DFT results

We ran HSE06 hybrid DFT on Mg2GeO4 [Fd-3m] (at a pressure of 5 GPa) and found that its computed band gap is 5.50 eV. Experiment gives Mg2GeO4 (spinel, Fd-3m) an optical gap of 5.1 eV (film, spectroscopic ellipsometry). When LiCuGa2Se4 [I-42m] is calculated with r2SCAN meta-GGA, the computed band gap is 0.89 eV. We ran GLLB-SC on Li4NCl [R-3m] (biaxially strained by -1% in the (0001) plane) and found that its computed band gap is 4.15 eV. We ran BLYP on MnZr3O [Pm-3m] and found that its computed band gap is 0.00 eV. When Cr6V5Ti [Immm] is calculated with r2SCAN meta-GGA, the computed band gap is 0.00 eV. We ran HSE06 hybrid DFT on CoMgGe [P4/nmm] and found that its computed band gap is 0.00 eV. When Zr4AgC2Bi [P-6m2] is calculated with HSE06 hybrid DFT, the computed band gap is 0.00 eV. We ran HSE06 hybrid DFT on Magnéli phase Ti5O9 and found that its computed band gap is 1.33 eV. We ran HSE06 hybrid DFT on C6H10N2S2 [C2/c] and found that its computed band gap is 2.75 eV. When Sr6GeO8 [Fm-3m] is calculated with HSE06 hybrid DFT, the computed band gap is 3.18 eV. We ran r2SCAN meta-GGA on Y4RuAl [C2/c] and found that its computed band gap is 0.00 eV. We ran HSE06 hybrid DFT on MoHfNa2O6 [P21/c] and found that its computed band gap is 3.12 eV. We ran r2SCANh on Zn2Pb3Se2Te3 [Imm2] and found that its computed band gap is 0.55 eV. We ran r2SCAN meta-GGA on CuCo2Y6 [Immm] and found that its computed band gap is 0.00 eV. When B3AsP2 [Cc] is calculated with r2SCAN+rVV10, the computed band gap is 1.34 eV. We ran HSEsol on ordered Hf1.5Zr0.5Pd3Ag [I4mm] and found that its computed band gap is 0.00 eV. We ran HSE06 hybrid DFT on C7H7NO3S [P-1] and found that its computed band gap is 2.91 eV. When ScYAs [P4/nmm] is calculated with r2SCAN meta-GGA, the computed band gap is 0.00 eV. We ran HSE06 hybrid DFT on Os2Zn2O7 [I4122] and found that its computed band gap is 1.46 eV. When a (11-20)-oriented slab of Y4C2Te (slab thickness of about 7 Å, surface indexed in the ordered cell) is calculated with DFT (PBEsol), the computed band gap is 0.00 eV. When Rb2AgBF6 [P1] is calculated with HSE06 hybrid DFT, the computed band gap is 5.02 eV. When ZrSrSO6 [P312] (shear strain of +1.2% between the [11-20] and [0001] directions) is calculated with HSE06 hybrid DFT, the computed band gap is 3.95 eV. When ordered CuInSe0.5S1.5 [C2] is calculated with PBEsol+U, the computed band gap is 0.28 eV. As measured, CuInSe0.5S1.5 (alloy, I-42d) has a band gap of 1.33 eV (film, 295 K, optical transmission). When C11H13BrN2O [P21] is calculated with HSE06 hybrid DFT, the computed band gap is 4.93 eV. When HgTeS2 [C2/m] is calculated with HSE06+D3, the computed band gap is 1.25 eV. When PaCo2K2O6 [P1] is calculated with HSE06 hybrid DFT, the computed band gap is 2.29 eV. When Mg2CdNd [Fm-3m] is calculated with PBEsol+U, the computed band gap is 0.00 eV. We ran PBEsol+DMFT on GaRhS [Pmn21] (ε_[010] = +2%, uniaxial) and found that its computed band gap is 0.48 eV. We ran mBJ on Ge3As2Sb [C2/m] (ε_biax = +3% in the (001) plane, all other strains zero) and found that its computed band gap is 0.56 eV. When CuNb [P2/m] is calculated with HSE06 hybrid DFT, the computed band gap is 0.00 eV. When Pb2K5F13 [C2/m] is calculated with HSE06 hybrid DFT, the computed band gap is 4.95 eV. We ran HSE06 hybrid DFT on FeScF5 [P21/c] and found that its computed band gap is 4.34 eV.